First-principles data

We ran DFT-LDA on 1T-iron diiodide and found that its ΔEf is 0.04 eV atom⁻¹. Experiment gives it a formation enthalpy of -118.1 kJ/mol (powder, 298.15 K, solution calorimetry in aqueous KBr and Br2).
When Fe2SnGe in P-3m1 is calculated with r2SCAN meta-GGA, the ΔEf is 0.01 eV atom⁻¹.
We ran r2SCAN meta-GGA on LaY2Mg3RhIr2 in Amm2 and found that its shear modulus μ is 34.9 GPa, its elastic modulus (E) is 92.7 GPa, its Poisson's ratio (μ) is 0.33, its ρ_calc is 7.66 g/cm^3, its hydrostatic bulk modulus is 89.3 GPa and its universal anisotropy index A^U is 0.45.
We ran GFN1-xTB (tight binding) on GaAlPAs in Pmm2 (-1% biaxial strain in the (001) plane) and found that its elastic strain energy is 1.371 meV/atom and its average in-plane normal stress (+ tensile, − compressive) is -0.997 GPa.
We ran v2-sregTM on Co5Ge3 in Cmmm and found that its calculated electronic band gap is 0.00 eV.
When Ni2PtFe3 in No. 123 is calculated with DFT (PBEsol), the incompressibility is 220 GPa.
When ZnV2O6 in C2 is calculated with SOGGA, the strong optical absorption onset E_onset at 10 μm⁻¹ is 2.966 eV, the reflectance (589 nm) is 19.92 %, the n(589 nm) is 2.612, the k (589 nm) is 0.000, the n(193 nm) is 1.571 and the k (193 nm) is 1.641.
We ran r2SCAN+rVV10 on Pnma Ni2Si(100) on Pnma BaH2(011) and found that its shortest film–substrate distance is 1.49 Å and its interface dipole barrier is 2.14 eV.
When Zn2Rb2Te2S in No. 12 is calculated with r2SCAN+rVV10, the energy above the hull (EAH) is 39 meV/atom, the E_coh is 2.85 eV atom⁻¹, the ρ_calc is 4.53 g/cm^3 and the formation energy E_f calculated with spin–orbit coupling (SOC) is -0.976 eV atom⁻¹.
We ran DFT (PBEsol) on AlAg2Ti in No. 225 and found that its ΔEf is -0.13 eV atom⁻¹.
When the 2D heterostructure Bi2Te3/In2Se3-down is calculated with r2SCAN+rVV10 with HSE06 band edges, the conduction band offset Ec(Bi2Te3) − Ec(In2Se3-down) is -1.03 eV.
We ran r2SCAN meta-GGA on CaFe2O4-type Gd2BaO4 and found that its frequency of the softest optical mode at the Brillouin-zone center is 49 cm-1.
When In2Zn2Ag in No. 127 is calculated with r2SCAN meta-GGA, the principal EFG component Vzz at the Ag site is 4.90 ×10²¹ V/m², the asymmetry parameter η of the Ag EFG tensor is 0.00, the principal EFG component Vzz at the Zn site is 1.36 ×10²¹ V/m², the asymmetry parameter η of the Zn EFG tensor is 0.32, the absolute value of eQV_zz/h at the zinc nucleus is 4.03 MHz and the highest pure quadrupole resonance frequency of zinc is 1.18 MHz.
When InSiS3 in No. 162 ((0001) biaxial strain, ε = +0.5%) is calculated with vdW-DF3-opt2, the atomic volume is 21.8 Å^3/atom.
When AlMn4Hf in No. 216 is calculated with r2SCAN meta-GGA, the small-sphere absorption in water over the 400–700 nm range is 14 μm²/μm³ and the small-sphere absorption in water over the 700–1350 nm range is 3.2 μm²/μm³.
When HgY2I6 in No. 162 is calculated with r2SCAN+rVV10, the dNN(Y–I) is 3.03 Å and the dNN(Hg–I) is 3.69 Å.
We ran r2SCAN meta-GGA on Mo3W8Ta in No. 12 and found that its resistivity × MFP, worst axis is 10.3 ×10⁻¹⁶ Ω m².
We ran r2SCAN+rVV10 on C14H20ClN in No. 4 and found that its calculated smallest direct gap is 4.40 eV.
When Ag2Ba2SbP in No. 187 is calculated with r2SCAN+rVV10 (remark: without LO-TO splitting), the highest-frequency Γ mode without LO–TO splitting is 178 cm-1.
When amorphous hafnium barium aluminum oxide (Hf0.66Ba0.22Al0.12O1.72) is calculated with r2SCAN meta-GGA (remark: a learned potential made the glass), the εs is 15.191.
When ThNa2Se3 in No. 12 is calculated with DD-r2SCANH with spin-orbit coupling, the energy by which the lowest direct gap exceeds the band gap with the DD-r2SCANH functional is 0.04 eV.
When Au4Zn2Ga in Cmcm is calculated with r2SCAN meta-GGA, the ΔEf is -0.14 eV atom⁻¹.
We ran r2SCAN meta-GGA on W2Gd2O9 in No. 14 and found that its effective electron mass at 2° to the c direction is 2.2 m_0, its effective electron mass at 2° to the a* axis is 6.9 m_0 and its electron effective mass along [010] is 31 m_0.
We ran r2SCAN+U+rVV10 on CoBO3 in No. 167 (temperature: 300) and found that its largest eigenvalue of κ_lat (r2SCAN+U, phonon BTE, T = 300 K) is 78.14 W/mK, its κl,avg (300 K, isotopically pure, BTE, r²SCAN+U) is 76.65 W/mK, its r2SCAN+U BTE 4ph share of heat-carrying phonon scattering at room temperature is 2.0 %, its thermal-conductivity-weighted median phonon mean free path Λ50 at room temperature (Boltzmann transport, r2SCAN with Hubbard U) is 138.8 nm, its lattice thermal conductivity along the a axis at room temperature from the Boltzmann transport equation with r2SCAN+U is 78.14 W/mK and its b-axis κL at room temperature from the phonon BTE with r2SCAN+U is 78.14 W/mK.